First-principles data

At the r²SCAN+U level, CrF3 (P4/mbm) shows an effective mass of conduction electrons within the a–b plane of 1.3 m0 and an effective electron mass in the c direction of 1.4 m0.

According to r²SCAN+rVV10, RbTl2HCl4 (No. 42) has an electron effective mass along a of 0.29 m0, an effective electron mass in the c direction of 0.40 m0 and an electron mass parallel to the b-axis of 4.2 m0.

At the DFT (r2SCAN) level, CaIr4In2Ge4 (No. 121) shows an effective mass of conduction electrons within the a–b plane of 0.86 m0 and an effective electron mass in the c direction of 1.1 m0.

At the r²SCAN+rVV10 level, C7H5Cl5OTi (No. 2) shows an electron effective mass me* (25° off the b-axis) of 4.9 m0, a conduction-band effective mass 18° off the bc-plane normal of 13 m0 and a conduction-band effective mass at 14° from the c axis of 34 m0.

At the r²SCAN+rVV10 level, Cs2IrCl4F2 (No. 12) shows an effective mass mn* for electrons 5° away from the a axis of 10 m0 and an electron mass parallel to the b-axis of 24 m0.

At the DFT (r2SCAN) level, In2Nb3Cl9 (No. 12) shows a conduction-band effective mass at 13° from the c axis of 9.9 m0, an electron mass parallel to the b-axis of 20 m0 and a conduction-band effective mass 13° off the bc-plane normal of 29 m0.

At the r²SCAN+rVV10 level, Rb6GeCl8 (R-3) shows an effective mass of conduction electrons within the a–b plane of 3.2 m0 and an effective electron mass in the c direction of 3.5 m0.

According to r²SCAN+rVV10, digallium tritelluride (Ga2Te3) (No. 9) has a conduction-band effective mass 33° off the bc-plane normal of 0.18 m0, a conduction-band effective mass at 33° from the c axis of 0.35 m0 and an electron mass parallel to the b-axis of 0.61 m0. Experiment gives Ga2Te3 (α, cubic, F-43m) an electron mass of 0.39 m_e.

At the r²SCAN+rVV10 level, bismuth triselenide (Bi2Se3) (No. 11) shows an electron mass parallel to the b-axis of 0.13 m0, a conduction-band effective mass at 2° from the c axis of 0.22 m0 and a conduction-band effective mass 2° off the bc-plane normal of 0.73 m0. In experiments on Bi2Se3 (R-3m), the electron mass is 0.15 m_e (single crystal, in the basal plane, magneto-optical transmission and Shubnikov-de Haas).

According to r²SCAN+rVV10, K3Y3HfSe8 (R-3m) has an effective mass of conduction electrons within the a–b plane of 0.49 m0 and an effective electron mass in the c direction of 1.8 m0.

At the r²SCAN+rVV10 level, CsEuTaS4 (No. 11) shows an electron mass parallel to the b-axis of 0.77 m0, a conduction-band effective mass at 4° from the c axis of 3.5 m0 and a conduction-band effective mass 4° off the bc-plane normal of 5.8 m0.

According to r²SCAN+rVV10, Ra2IBrF2 (No. 99) has an effective mass of conduction electrons within the a–b plane of 0.39 m0 and an effective electron mass in the c direction of 0.98 m0.

At the DFT (r2SCAN) level, R-niobia (No. 12) shows an electron mass parallel to the b-axis of 0.53 m0, an effective electron mass in the c direction of 0.55 m0 and an electron effective mass along a of 2.2 m0. In experiments on Nb2O5 (phase not stated), the electron mass is 3 m_e (density-of-states).

At the r²SCAN+rVV10 level, K2CrP2S7 (C2/m) shows an effective mass mn* for electrons 3° away from the a axis of 5.3 m0 and an electron mass parallel to the b-axis of 9.6 m0.

At the DFT (r2SCAN) level, calcium acetylide (CaC2) (No. 71) shows an effective electron mass in the c direction of 0.41 m0, an electron mass parallel to the b-axis of 0.67 m0 and an electron effective mass along a of 1.4 m0.

According to r²SCAN+U, chromium(III) metaphosphate (CrP3O9) (No. 15) has an effective electron mass in the c direction of 23 m0 and an electron mass parallel to the b-axis of 30 m0.

According to r²SCAN+rVV10, PCl5 (C2/m) has an electron mass parallel to the b-axis of 1.9 m0, an electron effective mass at 8° from [10−1] of 3.4 m0 and an electron effective mass at 25° from [101] of 3.9 m0.

According to r²SCAN+U+rVV10, CsKFe2I8 (C2/m) has an electron mass parallel to the b-axis of 1.4 m0, an effective mass mn* for electrons 14° away from the a axis of 15 m0 and an electron effective mass at 14° from the normal to the ab plane of 46 m0.

At the DFT (r2SCAN) level, ordered Ba0.5Ca0.5ScF5 (No. 139) shows an effective mass of conduction electrons within the a–b plane of 47 m0.

According to r²SCAN+rVV10, CsYPuBr6 (No. 163) has an effective mass of conduction electrons within the a–b plane of 6.7 m0 and an effective electron mass in the c direction of 19 m0.

At the DFT (r2SCAN) level, Li2ThGeSe4 (No. 10) shows an electron effective mass at 2° from [101] of 0.52 m0, an electron mass parallel to the b-axis of 0.68 m0 and an effective mass of electrons in the [10−1] direction of 5.2 m0.

According to r²SCAN+rVV10, MgGeO3 (P21/m) has an electron mass parallel to the b-axis of 0.32 m0, a conduction-band effective mass at 2° from the c axis of 0.44 m0 and a conduction-band effective mass 2° off the bc-plane normal of 0.45 m0.

At the r²SCAN+rVV10 level, Na4GaBr5 (No. 12) shows an electron mass parallel to the b-axis of 0.60 m0, a conduction-band effective mass at 16° from the c axis of 1.3 m0 and a conduction-band effective mass 16° off the bc-plane normal of 2.2 m0.

At the r²SCAN+rVV10 level, C6H11Cl5OZr (No. 2) shows an electron effective mass at 8° from [1−10] of 3.6 m0 and an effective mass mn* for electrons 21° away from the a axis of 15 m0.